Calculated properties

At the DFT (PBEsol) level, monoclinic calcium iron arsenide CaFeAs2 (space group P21/m) shows a net moment of 0.00 μB/atom. At the r2SCANh level, cubic ZrO2 (space group Fm-3m) shows a calculated least direct gap of 5.18 eV. When ZrO2 (monoclinic, P21/c) is measured, the smallest direct gap is 5.3 eV (electron energy loss spectroscopy). According to r2SCAN+rVV10 shifted to the HSE06 gap, monoclinic K4AsH (space group C2/c) has a refractive index at long wavelengths of 2.37, an electronic permittivity of 5.63, a refractive index at 589 nm of 2.18, a birefringence at long wavelengths of 0.216, a birefringence at 589 nm of 0.428 and an onset of direct absorption at 1 per μm of 1.21 eV. According to DFT (PBEsol), rhombohedral NbZr4C3N2 (space group R-3m) has a density of states within about 0.2 eV of the Fermi level of 0.239 states/eV per atom. At the DFT (r2SCAN) level, triclinic lutetium niobium oxide Lu3NbO7 (space group P-1) shows an elastic constant (C45) of 17.8 GPa, an elastic constant (C46) of 3.2 GPa and an elastic constant (C56) of 3.5 GPa. At the DFT (r2SCAN) level, hexagonal La-Rh-Ag-In compound La3RhAg2In3 (space group P-62m) shows a volume of 25.1 Å³/atom. According to DFT (PBEsol), trigonal TiHf2SiC4 (space group P3m1) has a lowest optical phonon at the zone centre (negative if imaginary) of 46.47 cm⁻¹. According to DFT (r2SCAN), tetragonal calcium chromium carbide CaCr4C4 (space group I4/m) has a mean spins with what they induce (Cr) of 0.74 μB. According to r2SCAN+rVV10, cubic lanthanum magnesium nitride La3MgN (space group Pm-3m) has an absorption of a small sphere in water (400 to 700 nm) of 28 μm²/μm³ and an absorption of a small sphere in water (700 to 1350 nm) of 7.4 μm²/μm³. According to hybrid DFT (HSE06), monoclinic AlGa3AsSb2P (space group Pm) has a density of 4.849 g/cm³, a mean distance to the nearest neighbour of 2.466 Å, a lattice constant a of 5.829 Å, a lattice constant b of 4.143 Å, a lattice constant c of 8.302 Å and a β of the conventional cell of 90.13 °. According to DFT (r2SCAN), monoclinic rubidium cobalt vanadium selenide RbCoVSe3 (space group P21/m) has a distance to the next valence band of its spin of 0.16 eV. At the RS-DDH+SOC level, trigonal TlCaO6I (space group P312) shows a calculated smallest direct gap of 4.316 eV.